LiAl(AsO4)F (space group P-1) by r²SCAN -> formation energy per atom -2.46 eV atom⁻¹
wurtzite BP (space group P63mc), at 6 GPa by vdW-DF-cx -> lowest q = 0 optical phonon frequency ν_opt (minus sign if imaginary) 198.1 cm⁻¹
BaZnRuO5 (space group P-1) by r²SCAN -> site magnetic moment (max.) 1.00 Bohr magnetons, saturation magnetisation μ_0M_s 0.22 T, abs(P(EF)) 100 %
PtCoPd (space group P3m1) by SevenNet-0 (machine-learned potential) -> elastic stiffness c44 51.25 GPa, Poisson's ratio from the Hill-averaged bulk and shear moduli 0.323, longitudinal sound speed in the polycrystalline material 4.218 km s⁻¹, polycrystalline shear wave velocity 2.157 km s⁻¹, elastic Debye temperature θD 297.8 K
Ag, (001) biaxial strain, ε = -3% by EAM (force field) -> energy relative to the unstrained structure 11.02 meV atom⁻¹, mean biaxial stress (tension positive) -3.770 GPa
HfO2: polar orthorhombic HfO2 with 3 Si and 1 H added, and 3 Hf removed, in charge state −1, structure 3ddeb6 by PBEsol -> E − E_start -0.07 eV
CsCl-type IrAl, under an applied pressure of 5 GPa by GGA-PBEsol -> mean carrier speed at the Fermi energy 4.770 10⁵ m/s, G_Hill 109.6 GPa, aggregate Young's modulus Y (VRH) 289.9 GPa, elastic stiffness c11 363.7 GPa, elastic stiffness c12 226.5 GPa, elastic stiffness c44 150.1 GPa
gamma-CuI (space group F-43m) by r2SCAN+rVV10 -> magnetic moment per atom 0.00 Bohr magnetons per atom
GaN, (0001) biaxial strain, ε = -2.25% by Tersoff (force field) -> V/N 11.0 Å3/atom; vs experimental value: unstrained GaN (P63mc): volume = 11.52 Å³/atom (diffraction)
CsRbGeI6 (space group F-43m) by MACE-MPA-0 (machine-learned potential) -> G_Hill 2.77 GPa, aggregate Young's modulus Y (VRH) 7.65 GPa, elastic stiffness c11 13.48 GPa, elastic stiffness c12 9.24 GPa, elastic stiffness c44 3.31 GPa, Poisson's ratio from the Hill-averaged bulk and shear moduli 0.380
CsH (space group P63/mmc) by r2SCAN+rVV10 -> orientation-averaged dn/dp 47.75 10⁻³ per GPa, max. stress optical coefficient (SOC) 14.8 per TPa, maximum acousto-optic figure of merit M2 for longitudinal waves 41.75 10⁻¹⁵ s³/kg, maximum Brillouin figure of merit n⁷p²/(ρv) 351.3 10⁻⁹ m² s/kg
HfTi2VO8 (space group Cmmm), neutral Va_O (next to 1 Hf, 1 Ti and 1 V), 24-atom supercell, referenced to the pure elements by GGA-PBEsol -> formation energy E_f 4.79 eV